DFT results

* La$_5$Si$_3$ (space group I4/mcm, #140): DFT-PBE mean atomic volume 28 Å³/atom [experiment: volume 28.05 Å³/atom (diffraction)]